Simulation summary

| formula | space group | case | lab value | theory | result |
|---|---|---|---|---|---|
| rhombohedral Al₆InN₇ | R3m | - | - | GGA-PBEsol | lowest optical phonon at the zone centre (negative if imaginary) 65.93 cm⁻¹; mean electronic relative permittivity 5.112; long-wavelength refractive index (mean over directions) 2.261 |
| EuTiO3Cl | C2/m | at 300 K | - | r²SCAN | frequency below which heat is carried (50%) 58 cm-1; frequency below which heat is carried (90%) 219 cm-1 |
| Hf2GaN | P63/mmc | - | - | PBEsol+SOC | root mean square Fermi speed 0.54 ×10⁶ m/s; coupling weighted logarithmic mean phonon energy 18 meV; coupling weighted root mean square phonon energy 28 meV; lambda times mean square phonon energy 270 meV²; phonon energy below which half of lambda lies 16 meV; highest phonon energy 70 meV |
| BaIn2Te4 | I422 | - | - | HSE | calculated least direct gap 1.92 eV; calculated band gap with spin-orbit coupling 1.29 eV |
| trigonal O₉ScSr₃Ti₂ | P3̄m1 | - | - | r²SCAN | width of hyperbolic range 0.00 eV; mean interband ε2 from 800 to 2500 nm 0.76 |
| ScRu2Si | Cmcm | - | - | r²SCAN | elastic constant (C44) 85.2 GPa; elastic constant (C55) 102 GPa; elastic constant (C66) 109 GPa |
| Hg2Cd3SeS4 | I-4m2 | P on S's site | - | r²SCAN+rVV10, against HSE06's band edges | defect's deepest level, from the nearer band edge 0.42 eV; defect's donor level, below the conduction-band bottom 0.62 eV; defect's acceptor level, above the valence-band top 0.42 eV |
| orthorhombic NaClO₄ (sodium perchlorate) | Pnma | - | NaClO4 (Cmcm): volume = 13.58 Å³/atom (diffraction) | r²SCAN | volume 12.7 Å³ per atom |